[experimental] Pt (fcc, Fm-3m, 4 atoms per cell): unit cell volume = 59.96 Å³
[experimental] YP5O14 (Pnma, Z = 4, 296 K, diffraction): unit cell volume = 990.7 Å³
[experimental] TaN (WC type, P-6m2, Z = 1): unit cell volume = 21.54 Å³
[experimental] SrUSe2O8 (P-1, Z = 2, diffraction): unit cell volume = 388.6 Å³
[experimental] WN (MoC type, hexagonal, P-6m2, 2 atoms per cell): unit cell volume = 20.61 Å³
[experimental] MgZnAg2 (Fm-3m, 16 atoms per cell, diffraction): unit cell volume = 268.5 Å³
[experimental] La21Mn8Sb7C12 (Fm-3m, 192 atoms per cell, 295 K, diffraction): unit cell volume = 4478 Å³
[experimental] NbCoSn (F-43m, 12 atoms per cell, diffraction): unit cell volume = 210.3 Å³
[experimental] SrTl (Pm-3m, 2 atoms per cell, diffraction): unit cell volume = 65.84 Å³
[experimental] C5H5O2 (P-1, 48 atoms per cell, 120 K, diffraction): unit cell volume = 459.8 Å³
[experimental] CaIrO3 (Cmcm, Z = 4, 293 K, diffraction): unit cell volume = 226.3 Å³
[experimental] RbCdAuS2 (Pcca, Z = 4, diffraction): unit cell volume = 540.7 Å³
[experimental] CeAl7Au3 (R-3c, hexagonal axes, Z = 6, diffraction): unit cell volume = 1200 Å³
[experimental] In3Mg (L1_2 (AuCu3 type), Pm-3m, Z = 1): unit cell volume = 97.34 Å³
[experimental] La2ZrS5 (Pnma, 32 atoms per cell, 100 K, diffraction): unit cell volume = 694.7 Å³
[experimental] Cs2VF6 (trigonal K2GeF6 type, P-3m1, Z = 1): unit cell volume = 164.2 Å³
[experimental] YLiF4 (tetragonal, I41/a, Z = 4, single crystal): unit cell volume = 288.2 Å³
[experimental] Na3MnF6 (P21/c, Z = 2, diffraction): unit cell volume = 251 Å³
[experimental] Ni11As8 (maucherite, P41212, 76 atoms per cell): unit cell volume = 1029 Å³
[experimental] LuAl3 (Pm-3m, Z = 1, powder): unit cell volume = 73.4 Å³
[experimental] NaTl (NaTl type, Fd-3m, 16 atoms per cell): unit cell volume = 419.7 Å³
[experimental] KBHC2F3 (P-1, Z = 6, 173 K, diffraction): unit cell volume = 640.7 Å³
[experimental] Ca10Si3Pt7 (P63/mcm, 40 atoms per cell, 293 K, diffraction): unit cell volume = 921.7 Å³
[experimental] Ge (γ-Ge, tetragonal, P43212, 12 atoms per cell, decompressed from β-Ge): unit cell volume = 245.5 Å³